Calculated properties

r²SCAN predicts that Mn4MgS8 (R-3m, No. 166) has an average volume per atom of 19 Å3/atom.
r²SCAN gives Ga4Ag4Mg (C2/m, No. 12) a plasma energy of 6.57 eV, a r.m.s. Fermi speed of 9.48 ×10⁵ m/s, a product of resistivity and mean free path of 11.4 ×10⁻¹⁶ Ω m², a minimum unscreened plasma frequency of 6.39 eV, a maximum plasma frequency of 6.76 eV and a figure of merit ρλ along the optimal transport axis of 11.0 ×10⁻¹⁶ Ω m².
revTPSS gives AuBe5-type Ni5Zr an a-axis lattice constant of 6.607 Å. In the lab, Ni5Zr (F-43m) shows a = 6.708 Å (powder, X-ray diffraction).
r²SCAN gives AlTa4B10 (P6/mmm, No. 191) (remark: metallic, and in good metals electrons carry most of the heat) a K/G of 1.58, a vl of 6.94 km s⁻¹, a vt of 4.06 km s⁻¹, a Debye sound velocity vD of 4.51 km s⁻¹, a Debye characteristic temperature of 644 K and a minimum lattice thermal conductivity κ_min of 1.9 W/m·K.
r²SCAN gives Ba7Cl2F12 (P-6) a phonon free energy Fph(50 K) of 31 meV/atom, a phonon free energy Fph(100 K) of 28 meV/atom, a phonon free energy Fph(200 K) of 9 meV/atom, a phonon free energy Fph(298 K) of -21 meV/atom, a phonon free energy Fph(600 K) of -155 meV/atom and a phonon free energy Fph(1000 K) of -391 meV/atom.
HLE17 predicts that NiGeO3 (Cmcm, No. 63) has a maximum local spin moment of 1.584 μB.
r²SCAN+U predicts that CoF3 (I4/mcm, No. 140) has an E_above_hull of 18 meV/atom and a crystal density of 3.49 g/cm^3. Measurements on CoF3 (hexagonal, R-3c) find a density of 3.88 g/cm³.
r²SCAN predicts that TaYSr2O6 (P21/c, No. 14) has a shear modulus G of 80 GPa and a modulus of elasticity of 203 GPa.
r²SCAN gives Zn6PtNi5 (Cmmm, No. 65) a DOS at the Fermi level (SOC included) of 0.27 per eV per atom and a cohesion energy calculated with SO coupling of 3.37 eV/atom.
r²SCAN gives SrLiAsO4 (P63, No. 173) a crystal density of 4.08 g/cm^3, a decomposition energy (negative if stable) of 20 meV/atom and a cohesive energy per atom of 4.85 eV/atom.
r²SCAN predicts that ScLaGe2 (Pnma, No. 62) (non-spin-polarized) has a crystal density of 5.85 g/cm^3, a cohesive energy per atom of 4.80 eV/atom and a density of states at the Fermi level of 0.574 per eV per atom.
GGA-PBEsol predicts that Ni4PdCo (P3m1, No. 156) (-1.2% uniaxial deformation along [11-20]) (remark: without LO-TO splitting) has a highest phonon wavenumber at q = 0 (without LO–TO splitting) of 300 cm-1.